Computed values

## IrRh2Re [P3m1]
r2SCAN meta-GGA results
volume per atom: 14.1 Å^3/atom

## Ir2Eu2AsP [Pmc21]
r2SCAN meta-GGA results
volume per atom: 20.9 Å^3/atom

## bcc sodium
SevenNet-l3i5 (machine-learned potential) results
volume per atom: 36.7 Å^3/atom
measured: volume = 37.98 Å³/atom (78 K, diffraction)

## diamond cubic silicon [Fd-3m]
rSCAN results
volume per atom: 20.1 Å^3/atom
measured: volume = 20.02 Å³/atom (298 K, diffraction)

## TiNa2O3 [R-3]
r2SCAN meta-GGA results
volume per atom: 11.1 Å^3/atom

## gray tin (tin), under biaxial strain of -1.2% in the (111) plane
DFT (PBEsol) results
volume per atom: 34.4 Å^3/atom
measured: unstrained Sn (Fd-3m): volume = 34.19 Å³/atom (diffraction)

## Li5SeS2 [P3m1]
r2SCAN meta-GGA results
volume per atom: 16.8 Å^3/atom

## 1T-palladium ditelluride, at a pressure of 3 GPa
r2SCAN meta-GGA results
volume per atom: 23.9 Å^3/atom
measured: PdTe2 (P-3m1) at ambient pressure: volume = 23.90 Å³/atom (113 K, diffraction)